AlIn3N4(010) surface in Cm, No. 8, terminated by AlIn3N4 over AlIn3N4, from the bulk band edges; hybrid DFT (HSE06); surface electron affinity: 4.35 eV
F2OSb4Sr8 in I4/mmm, No. 139; r2SCAN+rVV10 (remark: has imaginary modes; without LO-TO splitting); top optical phonon: 323 cm⁻¹
Al3Co5 in Cmmm, No. 65; PBEsol+DMFT; largest lasting moment of a d shell in the paramagnet: 1.538 μB; largest instantaneous moment of a d shell: 1.834 μB; mass enhancement of the quasiparticles: 4.287
GeO2Sn in P4mm, No. 99, (001) biaxial strain, ε = -3%; DFT-LDA; lowest optical phonon at the zone centre (negative if imaginary): 126.1 cm⁻¹
CoNbO6Sr2 in Fm-3m, No. 225; r2SCAN+U; electron density of states mass: 4.8 m_e; effective density of conduction states at 300 K: 2.7e+20 per cm³; distance to the next conduction band: 0.00 eV; hole mass: 3.9 m_e; hole density of states mass: 17 m_e; effective density of valence states at 300 K: 1.7e+21 per cm³
Ba3Sc2TeO9 in P63mc; DFT (r2SCAN); mean phonon frequency (Ba): 94 cm-1; mean phonon frequency (Sc): 309 cm-1; mean phonon frequency (Te): 260 cm-1; mean phonon frequency (O): 389 cm-1
Cr2GaO8Rb in C2/m, No. 12, point defect Si_Ga; r2SCAN with HSE06 band edges (remark: further charges may be stable); unpaired electrons (charge +1): 0.00; unpaired electrons (charge 0): 1
Bi4Ge3O12 in I-43d; revPBE+D3; computed band gap: 3.65 eV [experiment: band gap = 4.1 eV (eulytite, 298 K, approximate)]
FeInSc4 in C2/c, No. 15; DFT (r2SCAN); site moments (Fe): -2.04 μB
C2F4Lu3Sc in Cm, No. 8; DFT (PBEsol); energy of formation: -2.41 eV per atom
GaScY in Pnma, No. 62; DFT (r2SCAN); energy of formation: -0.58 eV per atom
Sn2TeSe6 in C2/m, interstitial Sn; r2SCAN+rVV10 with HSE06 band edges; transition level above valence band (+2/+1): 0.57 eV; transition level below conduction band (+2/+1): 0.03 eV; transition level above valence band (+1/0): 0.58 eV; transition level below conduction band (+1/0): 0.01 eV
CHfNbZn in P2/m, No. 10; DFT (r2SCAN); density: 9.527 g/cm³; mean distance to the nearest neighbour: 2.368 Å; lattice constant a: 5.527 Å; lattice constant b: 3.196 Å; lattice constant c: 7.126 Å; β of the conventional cell: 105.0 °
AuMg2PtSc2Zn2(112) surface in P-4m2, No. 115, terminated by AuMg2PtSc2Zn2 over AuMg2PtSc2Zn2; DFT (r2SCAN); work function: 3.86 eV
AsBi2Ga3 in P4/mmm, No. 123; N12; energy of formation: -0.01 eV per atom
C3HfTi2 in P-3m1, No. 164; optPBE-vdW; density of states within about 0.4 eV of the Fermi level: 0.151 states/eV per atom
KNaPdTe2 in Cmc2_1, No. 36; r2SCAN+rVV10; quadrupole coupling size (Na): 1.70 MHz; highest NQR line (Na): 0.938 MHz
AsNbRu in P-62m, No. 189; DFT (r2SCAN); interband ε2 (3 eV): 20; interband ε2 (5 eV): 11
Ga2S5Sn2 in Pna2_1, No. 33; DFT (r2SCAN); energy above hull: 0.0 meV/atom; cohesive energy: 3.68 eV/atom; density: 4.09 g/cm³; formation energy with spin-orbit coupling: -0.681 eV/atom [experiment: density = 4.23 g/cm³ (orthorhombic, calculated from X-ray cell)]
P63mc InN(0001)A on R-3m RbNdO2(0001); r2SCAN+rVV10 with HSE06 band edges (remark: 4f levels left out); valence offset (film less substrate): -0.685 eV; conduction offset (film less substrate): -4.79 eV
Sr2GdRuO6 in C2/m; DFT (r2SCAN); elastic constant (C44): 56.6 GPa; elastic constant (C55): 84.8 GPa; elastic constant (C66): 34.1 GPa; elastic constant (C15): 13.6 GPa; elastic constant (C25): -25.1 GPa; elastic constant (C35): -17.5 GPa
Al3Sc2Zn in R-3m, No. 166, (0001) biaxial strain, ε = +0.75%; DFT (r2SCAN); density of states within about 0.2 eV of the Fermi level: 0.663 states/eV per atom; energy relative to the unstrained cell: 1.396 meV/atom; mean in-plane stress, positive in tension: 1.626 GPa
Sc3Si3Zn2 in Cmcm, No. 63; DFT (r2SCAN); field gradient Vzz (Zn): 1.97 ×10²¹ V/m²; field gradient's asymmetry (Zn): 0.97; quadrupole coupling size (Zn): 5.82 MHz; highest NQR line (Zn): 1.55 MHz
La4PdSn3 in Pmm2; DFT (r2SCAN); states at the Fermi level per eV per atom of its element (La 5d): 0.75; states at the Fermi level per eV per atom of its element (La 4f): 0.070; states at the Fermi level per eV per atom of its element (Pd 4d): 0.13; states at the Fermi level per eV per atom of its element (Sn 5s): 0.013; states at the Fermi level per eV per atom of its element (Sn 5p): 0.32
Zr4ZnCdC in P-1; DFT (r2SCAN); density of states within about 0.4 eV of the Fermi level: 0.687 states/eV per atom
Cl6MgNdTl in P-31c, No. 163; r2SCAN+rVV10 shifted to the HSE06 gap (remark: 4f levels left out); onset of direct absorption at 1 per μm: 5.37 eV; computed onset above band gap: 0.33 eV; onset of direct absorption at 10 per μm: 5.54 eV; direct absorption at 589 nm: 0.00 per μm; efficiency of an ideal solar cell 0.5 μm thick by direct absorption: 0.0 %
Al2RhSrZn in I4mm, No. 107; HSEsol (remark: without LO-TO splitting); top optical phonon: 314 cm⁻¹
CoIr3 in Pm-3m, No. 221, (001) biaxial strain, ε = -1.2%; DFT (PBEsol); density of states within about 0.2 eV of the Fermi level: 1.380 states/eV per atom; mean Fermi velocity: 4.089 10⁵ m/s; energy relative to the unstrained cell: 7.528 meV/atom; mean in-plane stress, positive in tension: -7.768 GPa
Ba4Hf3O10 in I4/mmm, F on O's site, site 4e at 0 0 0.21; r2SCAN with HSE06 band edges; transition level above valence band (+1/0): 5.18 eV; transition level below conduction band (+1/0): 0.01 eV
Au3BiSe4 in I-42m, No. 121, lattice fixed to that of Ag3BiSe4; DFT (r2SCAN); density of states within about 0.2 eV of the Fermi level: 0.631 states/eV per atom
Cs3O4P in Pnma, No. 62; DFT (r2SCAN); elastic constant (C11): 51.2 GPa; elastic constant (C12): 26.4 GPa; elastic constant (C13): 25.3 GPa; elastic constant (C22): 43.9 GPa; elastic constant (C23): 22.9 GPa; elastic constant (C33): 41.4 GPa
K2C3O3N3H in Cmcm; DFT (r2SCAN); volume: 12.4 Å³ per atom [experiment: volume = 12.45 Å³/atom (293 K, diffraction)]